For thallium (Tl), the electron affinity is 0.32 eV. What is the electron affinity of rubidium (Rb)? It is 0.49 eV. The electron affinity of ruthenium (Ru) is 1.05 eV. Gallium (Ga)'s electron affinity is 0.30 eV.